First-principles data

According to r²SCAN, Tl$_{7}$V$_{2}$O$_{10}$ (space group P3) has a calculated density of 6.61 g/cm³, an energy relative to competing phases of 140 meV/atom, a cohesive energy E$_{c}$ of 4.15 eV per atom and a Fermi-level density of states of 0.34 per eV per atom. At the r2SCAN+rVV10 level, NdYSbTe$_{3}$ (space group Pm) (remark: 4f moments left out) shows a net spin moment of 0.0 μB/atom. According to GGA-PBE, MgBeSe$_{2}$ (space group P3m1) has a conduction-band effective mass of 0.20 m_e. According to r2SCAN+rVV10, As$_{4}$TeSe$_{5}$ (space group P1) has a mean atomic volume of 28 Å3/atom. According to r²SCAN, elpasolite Cs2NaBiF6 (space group Fm-3m) has a calculated density of 5.29 g/cm³ and a cohesive energy E$_{c}$ of 3.86 eV per atom. According to r²SCAN, LaCuAsI (space group P-3m1) (remark: without LO-TO splitting) has a highest phonon wavenumber at q = 0 (without LO–TO splitting) of 210 cm⁻¹. At the SevenNet-l3i5 (machine-learned potential) level, Al$_{2}$InGaP$_{2}$As$_{2}$ (space group P3m1) (SL with (m, n) = (3, 3)) shows a mean atomic volume of 24 Å3/atom. When CuInS2 (I-42d) is measured, the band gap is 1.53 eV (chalcopyrite, 300 K) and the density is 4.74 g/cm³ (roquesite, chalcopyrite type, from X-ray cell). At the HSE06 level, chalcopyrite copper indium disulfide shows a theoretical smallest direct gap of 1.29 eV, a calculated density of 4.67 g/cm³ and an energy relative to competing phases of -80 meV/atom. According to HSE06+D3, HfSeS$_{2}$ (space group Pm) has a mean atomic volume of 21 Å3/atom. According to mBJ, KBaGeP$_{2}$ (space group Fmmm) has a theoretical difference between the lowest direct gap and the fundamental band gap in mBJ of 0.03 eV. According to GGA-PBEsol, Al$_{2}$BAs$_{3}$ (space group I-4m2) ((110) biaxial strain, ε = -1%) has a lowest zone-center optical phonon frequency (negative if imaginary) of 77.54 cm⁻¹, an average lattice thermal conductivity at 300 K of 37.88 W/(m·K), a κ$_{L}$ (⊥ c, 300 K) of 44.52 W/(m·K) and an average κ$_{L}$ at 300 K (isotopically pure) of 38.26 W/(m·K). At the WC level, rock-salt lithium fluoride (at 6 GPa) (remark: doubtful) shows a direction-averaged hole mass m$_{h}$ (harmonic mean) of 2.265 m_e. At the r2SCAN+rVV10 level, Ca3Mg2Au2Te2 (space group R-3m) shows a net spin moment of 0.0 μB/atom. At the GGA-PBEsol level, InAl2PAs2 (space group I-4m2) shows a second-order elastic constant C$_{13}$ of 54.76 GPa, a second-order elastic constant C$_{33}$ of 99.67 GPa, a second-order elastic constant C$_{44}$ of 46.03 GPa, an isotropic Poisson ratio (VRH) of 0.284, an empirical Vickers hardness estimate of 5.404 GPa and an aggregate compressional wave velocity V$_{P}$ of 5.378 km/s. At the HSE06 level, tetragonal europium titanium oxide shows a theoretical band-gap energy of 0.6 eV. According to PET-OMat-S (machine-learned potential), the (110) surface of NbRh (space group P4/mmm) (4.0 Å film) has a surface energy γ of 2.3 J/m². At the r2SCAN+rVV10 level, Th$_{2}$AsN$_{2}$ (space group P-3m1) shows a solar absorptivity of a planar surface of 70 %, a localized surface plasmon resonance quality factor −ε$_{1}$/ε$_{2}$ at 633 nm of 0.00 and a reflectivity at 633 nm of 25 %. At the LDA level, an isolated sheet of MoSSe (space group P6$_{3}$mc) (1 layer thick) shows a cleaving energy of 0.2 J/m². As measured, unstrained AgIn2 (I4/mcm) has a volume of 22.17 Å³/atom (diffraction). At the PET-MAD-S 1.6 (machine-learned potential) level, phi-AgIn$_{2}$ (space group I4/mcm) ((001) biaxial strain, ε = -1%) shows a mean atomic volume of 22 Å3/atom. At the a learned potential, on slabs that it relaxed and DFT didn't level, ScInSi (space group Cmcm) shows a weighted surface energy ⟨γ⟩ from the Wulff construction (slabs optimised with an ML potential, not with DFT) of 0.98 J/m², an area fraction of the dominant facet family in the Wulff shape (MLIP-relaxed slabs, no DFT relaxation) of 38 %, a Wulff shape flatness (MLIP-relaxed slabs, no DFT relaxation) of 1.12, an elongation of the Wulff polyhedron based on surface slabs relaxed by a machine-learned force field instead of DFT of 1.13 and a sphericity Ψ of the Wulff construction from slabs optimized with a machine-learned interatomic potential and not with DFT of 0.94. At the Boltzmann equation in PET-MAD (on a structure that the potential relaxed and DFT didn't) level, LaZnAsO (space group R-3m) (temperature: 300) shows a κ-weighted median phonon MFP (MLIP, BTE, 300 K) of 51.0 nm. At the LDA level, YSc$_{2}$In$_{2}$N$_{5}$ (space group Imm2) ((001) biaxial strain, ε = -2%) (remark: doubtful) shows an ε(0) of 45. According to r2SCANh, Li$_{2}$ZnO$_{2}$ (space group I-4) has a mean atomic volume of 10 Å3/atom. According to HSE06, magnesium metaphosphate (MgP$_{2}$O$_{6}$) (space group C2/c) has a theoretical smallest direct gap of 7.94 eV. In the lab, unstrained C (Fd-3m) shows a volume of 5.67 Å³/atom (323 K, diffraction). At the GFN1-xTB (tight binding) level, C (space group Fd-3m) (+0.8% uniaxial strain along [001]) shows a mean atomic volume of 6 Å3/atom. According to SevenNet-l3i5 (machine-learned potential), MgZn$_{4}$O$_{5}$ (space group Cm) has a lowest zone-center optical phonon frequency (negative if imaginary) of 103.5 cm⁻¹. At the GGA-PBEsol level, Sr$_{2}$PdSiC$_{6}$ (space group P-6m2) (wavelength: 633, thickness: 10) shows a minimum principal-axis plasma energy ħω_p,min of 1.00 eV, an intermediate-to-maximum principal plasma frequency ratio of 1, a reflectivity at 633 nm of 64 %, a localized surface plasmon resonance quality factor −ε$_{1}$/ε$_{2}$ at 633 nm of 0.99, a L* of 78 and an a* (CIE 1976 L*a*b*) of 2. According to PBEsol+DMFT at 600 K, paramagnetic, Sr5Mn5O13 (space group P4/m) (double counting: following, kelvin: 600) has a DMFT band gap in the paramagnetic phase of 1.2 eV, a largest screened local moment along one axis from paramagnetic DMFT of 3.8 Bohr magnetons and a largest equal-time local moment along one axis in DMFT of 3.94 Bohr magnetons. At the the Wannier-Mott model (on r2SCAN's masses and permittivity) level, tetragonal bismuthyl chloride shows an exciton Bohr radius (Wannier-Mott model) of 9.1 Å and an exciton binding energy E$_{b}$ (Wannier–Mott model) of 0.143 eV. At the GGA-PBEsol level, delafossite copper(I) gallium oxide (at 20 GPa) (remark: doubtful) shows a CTE ∥ c at 300 K of -0.720 10⁻⁶/K. At the r²SCAN level, LiNi$_{3}$O$_{4}$ (space group I4/mmm) shows a calculated density of 5.97 g/cm³, an energy relative to competing phases of 33 meV/atom, a cohesive energy E$_{c}$ of 4.69 eV per atom and a Fermi-level density of states of 0.14 per eV per atom. According to PBEsol+D3, KO$_{3}$Br (space group R3m) ((0001) plane strained biaxially by -3%, remaining dimensions unchanged) (remark: doubtful: it relaxed to a cell whose proportions differ from the given one's by over 8%) has a theoretical minimum direct energy gap of 2.576 eV.